Measured properties

composition & method & unit cell volume [Å³] \\
\hline
CuH24C6S2N4O8 (Pnnm, Z = 2, 150 K, diffraction) & experiment & 794.8 \\
VTeH8C3NO5 (P-1, 38 atoms per cell, 100 K, diffraction) & experiment & 387.8 \\
B8Ru11 (Pbam, 38 atoms per cell, diffraction) & experiment & 373.4 \\
NdOs4B4 (NdCo4B4 type, P42/n, Z = 2, X-ray diffraction) & experiment & 228.3 \\
Er5Al3Ni3Ge4 (Pmmn, 30 atoms per cell, 295 K, diffraction) & experiment & 541.8 \\
Co2MnSn (Fm-3m, 16 atoms per cell, powder XRD) & experiment & 216.3 \\
Ti4Ni4Si7 (Zr4Co4Ge7 type, I4/mmm, Z = 4, neutron powder diffraction) & experiment & 773.8 \\
FeCl3 (P-3, 96 atoms per cell, diffraction) & experiment & 2219 \\